TiVC₂ (titanium vanadium carbide) (P6₃/mmc, no. 194) by r²SCAN → heat of formation -0.71 eV/atom
Tb3Eu2BSi3 (P63/mcm) by PBE+U → heat of formation -0.34 eV/atom
intermetallic Zr₂HgAl (Amm2, no. 38) by GGA-PBEsol → heat of formation -0.34 eV/atom
Pd₆Cu₅Ge (palladium copper germanide) (Cmmm, no. 65) by r²SCAN → heat of formation -0.25 eV/atom
Ni₂Rh₃Si₃ (nickel rhodium silicide) (Pbam, no. 55) by r²SCAN → heat of formation -0.64 eV/atom
huebnerite MnWO₄ by r²SCAN+U → heat of formation -2.25 eV/atom; vs experimental value: formation enthalpy = -1305 kJ/mol, or -2.254 eV/atom (monoclinic, 298 K)
BiNi₂TiO₆ (bismuth nickel titanium oxide) (R3, no. 146) by r²SCAN+U+rVV10 → heat of formation -1.81 eV/atom
Hg₂PdBr₈ (mercury palladium bromide) (C2/m, no. 12) by r²SCAN+rVV10 → heat of formation -0.38 eV/atom
AmSb (americium antimonide) (R3̄m, no. 166) by r²SCAN → heat of formation -0.99 eV/atom
ordered W₀.₅Mo₀.₅O₃ (P3m1, no. 156), P3m1 site ordering, fraction of unlike pairs = 67% by optB88-vdW (remark: doubtful: it includes the strain energy of another functional's geometry) → heat of formation -2.25 eV/atom
NaMg₂Nb₃WRu (P4/nmm, no. 129) by r²SCAN → heat of formation -0.09 eV/atom
L10 FePt by HSEsol → heat of formation -0.48 eV/atom; vs experimental value: formation enthalpy = -45.9 kJ/mol
intermetallic RuCuAl₄ (C2/m, no. 12) by MS2 (remark: doubtful: it includes the strain energy of another functional's geometry) → heat of formation -0.37 eV/atom
intermetallic Ba₂Au₇Ga₂ (C2/m, no. 12) by r²SCAN → heat of formation -0.51 eV/atom
Pb₄SSe₂Te (P4/mmm, no. 123) by PET-OMat-S (machine-learned potential) → heat of formation -0.50 eV/atom
Cu2O(SO4) (C2/m) by LAK → heat of formation -1.21 eV/atom; vs experimental value: formation enthalpy = -927.6 kJ/mol (298 K)
BaAg2PdF6 (C2/m) by r²SCAN → heat of formation -2.09 eV/atom
Ba₂ZrNbO₆ (barium zirconium niobium oxide) (P4/mmm, no. 123), periodic 1/1 multilayer by r²SCAN → heat of formation -3.39 eV/atom
Na₂AgHgCl₅ (sodium silver mercury chloride) (Cmc2₁, no. 36) by r²SCAN+rVV10 → heat of formation -1.34 eV/atom
AgMnIrO₆ (silver manganese iridium oxide) (P3̄1c, no. 163) by r²SCAN → heat of formation -0.99 eV/atom
Ta3C2 (R-3c) by r²SCAN → heat of formation -0.64 eV/atom
Pb₃CdSe₂Te₂ (R3̄m, no. 166) by GGA-PBEsol → heat of formation -0.41 eV/atom
intermetallic Zr₈Fe₃Ni (P422, no. 89) by AM05 (remark: doubtful: it includes the strain energy of another functional's geometry) → heat of formation -0.20 eV/atom
ordered Cd₀.₅Zn₀.₅I₂ (I4₁cd, no. 110) by r²SCAN+rVV10 → heat of formation -0.67 eV/atom
Ge₂PtSe₂S₄ (Cm, no. 8) by r²SCAN-L (remark: doubtful: it includes the strain energy of another functional's geometry) → heat of formation -0.33 eV/atom
Ba₂MnF₆ (barium manganese fluoride) (I4/mmm, no. 139) by r²SCAN+U → heat of formation -3.76 eV/atom
Y2TaTe5 (P-1) by r²SCAN+rVV10 → heat of formation -1.14 eV/atom
SrBiO₂Cl (Cmcm, no. 63) by r²SCAN+rVV10 → heat of formation -2.29 eV/atom
cubic In₂Ge₂O₇ by r²SCANh → heat of formation -1.85 eV/atom
ScNi₂P₂ (scandium nickel phosphide) (P3̄m1, no. 164) by r²SCAN → heat of formation -0.98 eV/atom
MgSnSe₂ (magnesium tin selenide) (P3̄m1, no. 164) by DFT-LDA → heat of formation -0.78 eV/atom
VRh (P2/m) by r²SCAN → heat of formation -0.43 eV/atom